Comparing methods with experiment: transverse speed of sound

### delta-HAlO2 (Pmn21)
| source | value | notes |
|---|---|---|
| PET-OMAD-S (machine-learned potential) | 6.541 km/s | calculated |
| GGA-PBEsol | 6.52 km/s | calculated |
| r2SCAN+D4+SOC | 6.531 km/s | calculated |
| GGA-PBE | 6.162 km/s | calculated |
| lab | 6.41 km/s | single crystal, 295 K, Brillouin scattering |

### rutile-type CoF2
| source | value | notes |
|---|---|---|
| SevenNet-l3i5 (machine-learned potential) | 2.408 km/s | calculated |
| PET-OMat-S (machine-learned potential) | 2.861 km/s | calculated |
| GGA-PBEsol | 2.163 km/s | calculated |
| GGA-PBE | 2.708 km/s | calculated |
| r²SCAN | 2.796 km/s | calculated |
| lab | 2.922 km/s | rutile, 298 K, isotropic Hill average from single-crystal elastic constants, resonance |
| lab | 2.866 km/s | rutile, 298 K, isotropic Hill average from single-crystal elastic constants, ultrasonic pulse |

### Ca5Al2Sb6 (Pbam)
| source | value | notes |
|---|---|---|
| r2SCAN+rVV10 | 2.52 km/s | calculated |
| lab | 2.4 km/s | polycrystal, 300 K, ultrasonic |

### B3 AlSb
| source | value | notes |
|---|---|---|
| DFT-LDA | 2.646 km/s | calculated |
| GGA-PBEsol | 2.618 km/s | calculated |
| HSE | 2.79 km/s | calculated |
| r²SCAN | 2.783 km/s | calculated |
| GGA-PBE | 2.659 km/s | calculated |
| lab | 2.84 km/s | - |

### α-quartz GeO2
| source | value | notes |
|---|---|---|
| GGA-PBEsol | 2.43 km/s | calculated |
| r²SCAN | 2.523 km/s | calculated |
| PET-OMAD-S (machine-learned potential) | 2.384 km/s | calculated |
| GGA-PBE | 2.482 km/s | calculated |
| MACE-MPA-0 (machine-learned potential) | 2.539 km/s | calculated |
| lab | 2.55 km/s | α-quartz, polycrystal |

### γ-Ni2SiO4
| source | value | notes |
|---|---|---|
| MACE-MPA-0 (machine-learned potential) | 4.664 km/s | calculated |
| r2SCAN+U | 4.54 km/s | calculated |
| r²SCAN | 4.481 km/s | calculated |
| rigid-ion Morse (force field) | 4.564 km/s | calculated |
| GGA-PBEsol | 4.11 km/s | calculated |
| lab | 4.5 km/s | spinel, polycrystal, sample density 5.12 g/cm3 |

### CaSO4·2H2O (C2/c)
| source | value | notes |
|---|---|---|
| r2SCAN+rVV10 | 2.83 km/s | calculated |
| lab | 2.37 km/s | gypsum, polycrystal, 293 K |
| lab | 2.578 km/s | 295 K, Voigt-Reuss-Hill average of measured elastic constants |
| lab | 2.58 km/s | from the elastic moduli and density |

### InSb-I
| source | value | notes |
|---|---|---|
| PET-OMat-S+D3(BJ) (machine-learned potential) | 1.486 km/s | calculated |
| PET-OMAD-S+D3(BJ) (machine-learned potential) | 1.873 km/s | calculated |
| GGA-PBE | 1.897 km/s | calculated |
| r²SCAN | 2.003 km/s | calculated |
| DFT-LDA | 1.95 km/s | calculated |
| lab | 1.91 km/s | 293 K |

### galena (PbS)
| source | value | notes |
|---|---|---|
| GGA-PBE | 2.032 km/s | calculated |
| r²SCAN | 2.082 km/s | calculated |
| HSE | 2.097 km/s | calculated |
| GGA-PBEsol | 2.069 km/s | calculated |
| DFT-LDA | 2.091 km/s | calculated |
| lab | 1900 m/s, or 1.9 km/s | 300 K, ultrasonic pulse-echo |
| lab | 2.049 km/s | 295 K, Voigt-Reuss-Hill average of measured elastic constants |

### perovskite KNiF3
| source | value | notes |
|---|---|---|
| r2SCAN+U | 3.41 km/s | calculated |
| lab | 3.382 km/s | perovskite, 298 K, Hill average of measured single-crystal constants, ultrasonic pulse |

### sellaite (MgF2)
| source | value | notes |
|---|---|---|
| HSE | 4.151 km/s | calculated |
| r2SCAN, from the elastic constants | 4.16 km/s | calculated |
| r²SCAN | 4.16 km/s | calculated |
| PBE0 | 4.147 km/s | calculated |
| GGA-PBEsol | 4.041 km/s | calculated |
| lab | 4.14 km/s | rutile, polycrystal |
| lab | 4.164 km/s | rutile, polycrystal, 298 K, ultrasonic pulse |

### SrAgSb (P63/mmc)
| source | value | notes |
|---|---|---|
| r2SCAN+rVV10 | 2.27 km/s | calculated |
| lab | 2.236 km/s | polycrystal, 295 K, ultrasonic pulse |

### α-GeTe (R3m)
| source | value | notes |
|---|---|---|
| GGA-PBE | 2.024 km/s | calculated |
| rVV10 | 1.939 km/s | calculated |
| DFT-LDA | 2.345 km/s | calculated |
| r²SCAN | 2.003 km/s | calculated |
| GGA-PBEsol | 2.29 km/s | calculated |
| lab | 1.959 km/s | rhombohedral, ceramic, 300 K, ultrasonic flaw detector |
| lab | 1.8 km/s | polycrystal, resonant ultrasound spectroscopy |
| lab | 1.74 km/s | polycrystal, 300 K, resonant ultrasound |

### Ta4AlC3 MAX phase
| source | value | notes |
|---|---|---|
| r²SCAN | 3.51 km/s | calculated |
| lab | 3150 m/s, or 3.15 km/s | β |

### half-Heusler TiCoSb (F-43m)
| source | value | notes |
|---|---|---|
| DFT-LDA | 3.28 km/s | calculated |
| r²SCAN | 3.35 km/s | calculated |
| GGA-PBE | 3.18 km/s | calculated |
| GGA-PBEsol | 3.264 km/s | calculated |
| revPBE | 3.18 km/s | calculated |
| lab | 3.23 km/s | half-Heusler, ceramic |
| lab | 3.237 km/s | - |